Within r2SCAN, BaMg3GeN4 (Cm, no. 8) (at T = 300 K) is found to have a median group velocity of heat-carrying phonons along the direction of highest thermal conductivity of 2.3 km s⁻¹ and a median τph (heat carriers, highest-κ direction) of 5.9 ps.

Within r2SCAN+rVV10, HgNO3 (mercurous nitrate) (P21, no. 4) is found to have a calculated E_gap of 3.2 eV.

Within r2SCAN+rVV10, Pu3Cl7F (Cm, no. 8) is found to have a heat of formation of -2.5 eV per atom.

SrYIr4 (F-43m, no. 216) was studied in r2SCAN, where its strontium electric field gradient (Vzz) equals 0.00 ×10²¹ V/m² and its yttrium electric field gradient (Vzz) equals 0.00 ×10²¹ V/m².

Hole carriers in ZnGa2Te2S2 (P1, no. 1) was studied in HSE06 with spin–orbit coupling, where its Seebeck coefficient α for a doping density of 1e+18/cm³ at 900 K equals 683 μV/K, its Seebeck coefficient α for a doping density of 1e+19/cm³ at 900 K equals 485 μV/K, its Seebeck coefficient α for a doping density of 1e+20/cm³ at 900 K equals 292 μV/K and its Seebeck coefficient α for a doping density of 1e+21/cm³ at 900 K equals 128 μV/K.

BaNiC (C2/m, no. 12) was studied in r2SCAN, where its atomic volume equals 20 Å³/atom.

Within r2SCAN+U, Sr3Cr2TiO9 (C2, no. 5) is found to have a bulk elastic modulus of 186 GPa.

Na4Ac3NpS8 (R-3m, no. 166) was studied in r2SCAN+rVV10, where its Ac 6d orbital occupancy per atom equals 1.8, its Ac 5f orbital occupancy per atom equals 0.5, its actinium 5f band centre (filled states only, valence band top at zero) equals -2.99 eV, its Np 6d orbital occupancy per atom equals 1.9, its Np 5f orbital occupancy per atom equals 4.2 and its neptunium 5f band centre (filled states only, valence band top at zero) equals -0.31 eV.

Be3ZnSeTe3 (R3m, no. 160) was studied in r2SCAN, where its a equals 4.003 angstrom, its lattice constant c equals 39.31 angstrom, its density equals 5.060 g/cc and its avg. NN distance rNN equals 2.398 angstrom.

The (10-10) surface of Ca2SnO4 (P-62m) was studied in r2SCAN, where its surface energy σ equals 1.0 J/m².

The (11-20) surface of GdFeNi4 (P-6m2) was studied in r2SCAN, where its surface energy σ equals 2.0 J/m².

Within r2SCAN, NaTlAg2Te2 (P-3m1, no. 164) is found to have an electron effective mass m* of 0.09 m₀.

Within r2SCAN shifted to the HSE06 gap, AgNb2O6 (P21/c) is found to have a calculated E_onset − Eg of 0.02 eV, a direct-transition absorption onset at α = 10 × 10⁴ cm⁻¹ of 1.96 eV, an α_dir(589 nm) of 77 per μm and an ideal solar conversion efficiency of a 0.5 micron thick PV cell without phonon-assisted absorption of 23.7 %.

MgSiB (R3m) was studied in r2SCAN, where its real relative permittivity (n² − k²) at 633 nm equals 4.4 and its dielectric loss factor ε″ at 633 nm wavelength equals 6.1.

Within r2SCAN, NbOF3 (niobium oxytrifluoride) (P212121, no. 19) is found to have a bulk elastic modulus of 35 GPa.

Within r2SCAN+rVV10 shifted to the HSE06 gap, C10H12N4O3 (P21, no. 4) is found to have a direct-transition absorption onset at α = 1 × 10⁴ cm⁻¹ of 4.16 eV, a calculated E_onset − Eg of 0.01 eV, a direct-transition absorption onset at α = 10 × 10⁴ cm⁻¹ of 4.24 eV, an α_dir(589 nm) of 0.00 per μm and an ideal solar conversion efficiency of a 0.5 micron thick PV cell without phonon-assisted absorption of 0.0 %.

Within r2SCAN, K2Pd3S4 (Fddd, no. 70) (at T = 300 K) is found to have a cubic anharmonic force as a percentage of the harmonic force at classical thermal displacements of 22, a four-phonon share of heat-carrying phonon scattering in per cent of 22 and a Wigner coherence term as a percentage of total κL of 12.

Mo2W3C5 (Amm2) was studied in MACE-MPA-0 (machine-learned potential) (remark: without LO-TO splitting), where its ω_max(Γ) equals 634 cm^-1.

Sn2Ge3Si3 (R3m) was studied in vdW-DF3-opt1, where its calculated E_gap equals 0.0 eV.

Within r2SCAN+U, MnP4O12 (P21) is found to have a manganese electric field gradient (Vzz) of -4.53 ×10²¹ V/m², a ηQ(Mn) of 0.30, an abs(CQ) for Mn of 36.1 MHz and a highest nuclear quadrupole resonance frequency of manganese of 10.7 MHz.

Within r2SCAN+rVV10 with HSE06 band edges, a missing As atom in CuAu-ordered InAlAs2 (P-4m2, no. 115) (remark: further charges may be stable) is found to have an E_ZPL (hole capture, initial charge -1) of 1.07 eV, a Franck–Condon relaxation energy on hole trapping by the -1 charge state of 0.63 eV, an avg. phonon energy (h⁺ capture at q = -1) of 15 meV, a lower-bound Huang-Rhys factor for capture of a hole by the defect with charge -1 of 41.4, a classical activation energy for non-radiative capture of a hole by the defect with charge -1 of 0.08 eV and a PL peak position for radiative hole capture by the -1 charge state of 0.44 eV.

The (001) surface of Sc6Ga2CO (P4/mmm) (ending in Sc2O over ScGa and, on the other side, ending in ScGa over Sc2C) was studied in r2SCAN, where its mean surface energy γ equals 1.37 J/m² and its average isotropic surface stress (positive = tensile) equals 1.5 N/m.

Within r2SCAN, Ca4Rh3H12 (Im-3m, no. 229) is found to have a shear modulus G of 47.4 GPa, a Young's modulus (Y) of 120 GPa, a transverse contraction ratio of 0.26, a density of 4.18 g/cc, a bulk modulus under hydrostatic loading of 84.6 GPa and a universal anisotropy index A^U of 0.15.

Within r2SCAN+rVV10, Li2Hf(BO3)2 (P-3, no. 147) is found to have an oxygen electric field gradient (Vzz) of -5.97 ×10²¹ V/m², a ηQ(O) of 0.85, an abs(CQ) for O of 3.70 MHz and a highest nuclear quadrupole resonance frequency of oxygen of 1.00 MHz.

Within r2SCAN, Sr2CuAg3 (Fmmm) is found to have an average atomic basin volume of strontium from Bader analysis of 20.4 Å3, an average atomic basin volume of copper from Bader analysis of 23.8 Å3 and an average atomic basin volume of silver from Bader analysis of 29.6 Å3.

Within r2SCAN with HSE06 band edges, P on Si's site in TlAlSiO4 (Pnma) is found to have a (+1/0) thermodynamic transition level above the valence band edge of 4.78 eV and a (+1/0) thermodynamic transition level below the conduction band edge of 0.04 eV.

Within PBEsol on HSE06 bands with spin–orbit coupling, hole carriers in wurtzite magnesium selenide (remark: The power factor isn't converged with the carriers' mesh of wavevectors) is found to have a transport effective mass along the a axis at room temperature of 2.2 m₀ and a conductivity effective mass m*σ along c (T = 300 K) of 0.75 m₀.

cubic BaFeO3 (at 6 GPa) was studied in PBEsol, where its net spin moment equals 0.7 μB/atom. As measured, BaFeO3 (cubic perovskite, Pm-3m) at ambient pressure has a saturation moment per atom of 0.7 μB (powder, in a saturating field, magnetisation).

Ti3NbZn2 (Cmmm) was studied in r2SCAN, where its ρλ along the worst axis equals 20.9 ×10⁻¹⁶ Ω m² and its spin polarization of the current equals 3 %.

LaCuIn (P-62m) was studied in r2SCAN, where its density of states at the Fermi level equals 0.55 per eV per atom.

Within r2SCAN, Ag3Pd3Se8 (R-3m, no. 166) is found to have an unscreened Drude plasma energy of 2.64 eV, a ħω of the lowest plasmon of 17.19 eV, a solar absorptance at zero transmittance of 48 %, a daylight transmittance of a 10 nm film of 29 %, a width of the hyperbolic region of 0.00 eV and an interband ε2 averaged over 800–2500 nm of 23.

AgC2S2O6F6 (silver(II) triflate) (P-1, no. 2) was studied in r2SCAN+rVV10, where its layer thickness between outermost atomic planes equals 8.29 angstrom, its bulk interlayer spacing equals 10.58 angstrom and its shortest distance between atoms in adjacent layers equals 2.90 angstrom.